First-principles data

crystal & symmetry & functional & result & experimental value \\
\hline
orthorhombic Li$_{3}$CuO$_{2}$ & Ibam, orthorhombic & hybrid DFT (HSE06) & calculated lowest direct bandgap 3.14 eV; calculated band gap with SOC 3.13 eV & - \\
Ba2Cd(HPO4)2(H2PO4)2 & P21/c & hybrid DFT (HSE06) & calculated lowest direct bandgap 6.59 eV; calculated band gap with SOC 6.59 eV & - \\
monoclinic Li$_{4}$GdUO$_{6}$ & C2, monoclinic & hybrid DFT (HSE06) & calculated lowest direct bandgap 3.93 eV & - \\
monoclinic Na$_{3}$PaSn$_{2}$Te$_{6}$ & C2/m, monoclinic & hybrid DFT (HSE06) & calculated lowest direct bandgap 1.48 eV; calculated band gap with SOC 1.24 eV; calculated minimum vertical band gap in the presence of SOC 1.30 eV & - \\
triclinic InPO$_{4}$·H$_{2}$O & P$\bar{1}$, triclinic & hybrid DFT (HSE06) & calculated lowest direct bandgap 5.70 eV & - \\
cubic Fr$_{6}$BaCl$_{8}$ & Fm$\bar{3}$m, cubic & hybrid DFT (HSE06) & calculated lowest direct bandgap 5.71 eV; calculated band gap with SOC 5.53 eV; calculated minimum vertical band gap in the presence of SOC 5.53 eV & - \\
hexagonal Ca$_{2}$CuZn$_{2}$P$_{3}$ & P6$_{3}$/mmc, hexagonal & r²SCANh & calculated lowest direct bandgap 1.29 eV; calculated density 4.07 g/cc; ΔE vs. competing phases -1 meV per atom & - \\
monoclinic MgSb$_{2}$Se$_{4}$ & C2/m, monoclinic & hybrid DFT (HSE06) & calculated lowest direct bandgap 1.01 eV; calculated band gap with SOC 0.82 eV; calculated minimum vertical band gap in the presence of SOC 0.91 eV & - \\
trigonal KNaNpBr$_{6}$ & P$\bar{3}$1c, trigonal & hybrid DFT (HSE06) & calculated lowest direct bandgap 3.08 eV & - \\
monoclinic RbNa$_{2}$GeF$_{8}$ & P2/m, monoclinic & DFT (r2SCAN) & calculated lowest direct bandgap 2.42 eV & - \\
cubic thorium(IV) nitride (Th$_{3}$N$_{4}$) & I$\bar{4}$3d, cubic & hybrid DFT (HSE06) & calculated lowest direct bandgap 2.80 eV; calculated band gap with SOC 2.40 eV & Th3N4 (R-3m): band gap 1.7 eV \\
monoclinic RbAgBiBr$_{6}$ & C2, monoclinic & r²SCAN+rVV10 & calculated lowest direct bandgap 0.56 eV; calculated band gap with SOC 0.41 eV & - \\
Hg2CdS3 & Cmc21 & r²SCAN+rVV10 & calculated lowest direct bandgap 0.41 eV; calculated band gap with SOC 0.37 eV & - \\
PbCl2-type BaBrCl & Pnma & hybrid DFT (HSE06) & calculated lowest direct bandgap 5.61 eV; calculated band gap with SOC 5.48 eV; calculated minimum vertical band gap in the presence of SOC 5.48 eV & - \\
C16H20O2S & P-1 & hybrid DFT (HSE06) & calculated lowest direct bandgap 4.85 eV; calculated band gap with SOC 4.82 eV & - \\
tetragonal Ge$_{3}$O$_{4}$ & P4$_{2}$/mbc, tetragonal & GW (G0W0@r²SCAN) & calculated lowest direct bandgap 3.96 eV; quasiparticle renormalization factor Z at the VBM 0.79; Z(CBM) 0.82; calculated band gap with SOC 3.93 eV; calculated minimum vertical band gap in the presence of SOC 3.95 eV & - \\
monoclinic Mg$_2$Na$_2$S$_6$U & No. 12 & hybrid DFT (HSE06) & calculated lowest direct bandgap 2.30 eV; calculated band gap with SOC 2.09 eV; calculated minimum vertical band gap in the presence of SOC 2.12 eV & - \\
LiO2 & Cccm & hybrid DFT (HSE06) & calculated lowest direct bandgap 2.90 eV; calculated density 1.73 g/cc; ΔE vs. competing phases 57 meV per atom & - \\
cubic LaCu$_{7}$O$_{12}$ & Im$\bar{3}$, cubic & r²SCAN+U & calculated lowest direct bandgap 0.78 eV & - \\
rhombohedral Ba$_{2}$BiGaO$_{6}$ & R$\bar{3}$m, rhombohedral & hybrid DFT (HSE06) & calculated lowest direct bandgap 1.99 eV; calculated band gap with SOC 2.02 eV; calculated minimum vertical band gap in the presence of SOC 2.02 eV & - \\
monoclinic C$_{6}$H$_{8}$ClNO & P2$_{1}$/c, monoclinic & r²SCAN+rVV10 & calculated lowest direct bandgap 3.40 eV & - \\
monoclinic BaVMoO$_{6}$ & C2, monoclinic & hybrid DFT (HSE06) & calculated lowest direct bandgap 2.65 eV & - \\
Cs3ScNp2Te6 & C2/m & hybrid DFT (HSE06) & calculated lowest direct bandgap 1.77 eV & - \\
Cs2KTlF6 & Fm-3m & DFT (r2SCAN) & calculated lowest direct bandgap 4.79 eV; calculated band gap with SOC 4.56 eV & - \\